{"compound": "Al5 As1 O9", "space_group": "P-3", "method": "HSE06", "calculated smallest direct band-gap energy Eg,dir [eV]": 5.72}
{"compound": "Br6 Mn1 Re1", "space_group": "Pnnm", "method": "r2SCAN+U", "calculated Eg [eV]": 1.76}
{"compound": "Ir3 Re1", "space_group": "R-3", "method": "r2SCAN", "ρ [g/cm^3]": 22.21, "formation energy with respect to competing phases [meV atom⁻¹]": 77, "atomisation energy per atom [eV atom⁻¹]": 7.35, "electronic density of states at the Fermi level N(EF) [per eV per atom]": 0.75}
{"compound": "K3Re2P4", "space_group": "Cm", "method": "r2SCAN+rVV10", "net spin moment [Bohr magnetons per atom]": 0.00}
{"compound": "MgAl₂O₄ spinel", "space_group": "Fd-3m", "system": "-2% strain applied along the [001] axis", "method": "rigid-ion Morse (force field)", "cell volume per atom [Å3/atom]": 9.4, "measured": "unstrained MgAl2O4 (Fd-3m): volume = 9.87 Å³/atom (diffraction)"}
{"compound": "Ag1 Rb1 S3 U1", "space_group": "Cmcm", "method": "r2SCAN", "calculated smallest direct band-gap energy Eg,dir [eV]": 0.53}
{"compound": "B1 N2 P1", "space_group": "Pmn2₁", "system": "temperature: 300, bands: hse06, carriers: holes, doping: 19", "method": "AMSET (r2SCAN's bands fitted to HSE06's, with spin-orbit coupling)", "μp at 300 K from AMSET [cm²/(V s)]": 1004, "hole drift mobility along the second-best axis at T = 300 K from AMSET [cm²/(V s)]": 1020, "fraction of hole scattering due to polar phonons in the pure crystal at 300 K [%]": 75, "inverse hole lifetime due to polar phonons in the impurity-free crystal at 300 K [per ps]": 3.1, "μp from AMSET at 300 K and 10¹⁹ holes/cm³ [cm²/(V s)]": 121, "AMSET-predicted p-type electrical conductivity at a carrier density of 10¹⁹ cm⁻³ and T = 300 K [S/cm]": 195}
{"compound": "ordered Hf₀.₅Zr₀.₅Se₂S", "space_group": "Pm", "method": "HSE06", "calculated Eg [eV]": 1.16}
{"compound": "Li2PO2N", "space_group": "Cmc21", "method": "G0W0 with spin-orbit coupling", "calculated Eg [eV]": 9.01}
{"compound": "ThCu2Sn2", "space_group": "P4/nmm", "method": "r2SCAN", "ρ [g/cm^3]": 9.54, "atomisation energy per atom [eV atom⁻¹]": 4.42, "electronic density of states at the Fermi level N(EF) [per eV per atom]": 0.221}
{"compound": "Al3PAs2", "space_group": "P3m1", "system": "-2% biaxial strain in the (10-10) plane", "method": "LDA", "hole effective mass mh* harmonically averaged over directions [m_e]": 0.278}
{"compound": "Ca1 Mn2 O4", "space_group": "Ama2", "method": "r2SCAN+U+rVV10", "largest atom-resolved magnetic moment [μ_B]": 3.30, "μ_0M_s [T]": 0.00, "E(lowest non-FM order) − E(FM) [meV per magnetic atom]": -16, "measured": "Ca1 Mn2 O4 (orthorhombic, Pbcm): ordered moment = 3.6 μB (for Mn, 4.2 K)"}
{"compound": "Zr2Nb4Al4C9", "space_group": "R-3m", "system": "no spin", "method": "r2SCAN", "ρ [g/cm^3]": 5.79, "atomisation energy per atom [eV atom⁻¹]": 6.85, "electronic density of states at the Fermi level N(EF) [per eV per atom]": 0.196}
{"compound": "Be1 F5 Sb1", "space_group": "P1", "method": "r2SCAN+rVV10", "ρ [g/cm^3]": 3.93, "formation energy with respect to competing phases [meV atom⁻¹]": 19, "atomisation energy per atom [eV atom⁻¹]": 4.51}
{"compound": "Gd2 Hf1 Os6", "space_group": "R-3m", "method": "r2SCAN", "largest atom-resolved magnetic moment [μ_B]": 7.10, "magnitude of the spin polarization at the Fermi level [%]": 0.0, "E(lowest non-FM order) − E(FM) [meV per magnetic atom]": 0.0}
{"compound": "Ca3PN", "space_group": "Pm-3m", "method": "r2SCAN", "ΔEf [eV atom⁻¹]": -1.22}
{"compound": "TiAgAl2", "space_group": "P4/mmm", "method": "r2SCAN", "direction-averaged resistivity scaling figure of merit (ρ0λ) [10⁻¹⁶ Ω m²]": 13.73, "ρλ figure of merit for basal-plane transport [10⁻¹⁶ Ω m²]": 16.81, "out-of-plane (c-axis) ρλ product [10⁻¹⁶ Ω m²]": 10.05, "isotropic Poisson ratio (VRH)": 0.264, "aggregate compressional wave velocity VP [km/s]": 6.167, "S-wave velocity of the polycrystalline material [km/s]": 3.491}
{"compound": "RuBe3", "space_group": "Pmmn", "method": "time-dependent r2SCAN", "energy of the dominant peak in the electron energy-loss spectrum from time-dependent DFT [eV]": 22.8}
{"compound": "Al1 Mo1 Nb1 Ti1", "space_group": "F-43m", "system": "in the unit cell of TiNbMoRu", "method": "r2SCAN", "average Fermi velocity [10⁵ m/s]": 2.388, "Voigt–Reuss–Hill shear modulus [GPa]": 63.97, "E_Hill [GPa]": 174.1, "C11 [GPa]": 261.6, "C12 [GPa]": 181.8, "C44 [GPa]": 87.79}
{"compound": "Cs1 Li1 S3 Ti1", "space_group": "Cmcm", "method": "r2SCAN+rVV10", "ρ [g/cm^3]": 3.33, "formation energy with respect to competing phases [meV atom⁻¹]": 13, "atomisation energy per atom [eV atom⁻¹]": 4.36}
{"compound": "C4 K1 N3", "space_group": "P-6m2", "method": "r2SCAN", "cell volume per atom [Å3/atom]": 12.0}
{"compound": "Cd3 In4 Y1", "space_group": "P4/mmm", "method": "PBE", "cell volume per atom [Å3/atom]": 24.7}
{"compound": "SrIr2", "space_group": "Fd-3m", "method": "MS2", "cell volume per atom [Å3/atom]": 18.7}
{"compound": "Ge1 Hf1 Ti1", "space_group": "I4/mmm", "method": "r2SCAN", "ΔEf [eV atom⁻¹]": -0.75}
{"compound": "2H-MoSe₂", "space_group": "P6₃/mmc", "method": "r2SCAN+D4", "net spin moment [Bohr magnetons per atom]": 0.00}
{"compound": "B2 YZn", "space_group": "Pm-3m", "method": "r2SCAN, for the best-conducting or the mean polarisation", "lowest plasmon resonance energy (max-conductivity or avg. polarization) [eV]": 12.73}
{"compound": "AlBS3", "space_group": "Cc", "method": "r2SCAN", "ρ [g/cm^3]": 2.46, "formation energy with respect to competing phases [meV atom⁻¹]": 78, "atomisation energy per atom [eV atom⁻¹]": 4.52}
{"compound": "Hf₂InC MAX phase", "method": "r2SCAN+rVV10", "cell volume per atom [Å3/atom]": 17.4}
{"compound": "Al1 Bi2 Fe1 O6", "space_group": "P2₁/c", "method": "r2SCAN+U", "largest atom-resolved magnetic moment [μ_B]": 4.01, "μ_0M_s [T]": 0.00, "E(lowest non-FM order) − E(FM) [meV per magnetic atom]": -8.8}
{"compound": "Sc2Zr3Si3", "space_group": "P63/mcm", "method": "r2SCAN", "ΔEf [eV atom⁻¹]": -0.84}
{"compound": "I3 Rb4", "space_group": "I4/mmm", "method": "r2SCAN+rVV10", "ρ [g/cm^3]": 3.57, "formation energy with respect to competing phases [meV atom⁻¹]": 60, "atomisation energy per atom [eV atom⁻¹]": 2.50, "electronic density of states at the Fermi level N(EF) [per eV per atom]": 0.16}
{"compound": "Cd1 Mn2 O4", "space_group": "I4₁/amd", "system": "double counting: following, kelvin: 600", "method": "PBEsol+DMFT at 600 K, paramagnetic", "DMFT band gap in the paramagnetic phase [eV]": 1.9, "largest long-time local moment (z component, paramagnetic DMFT) [μ_B]": 3.9, "highest DMFT-calculated instantaneous local moment along the quantization axis [μ_B]": 3.99}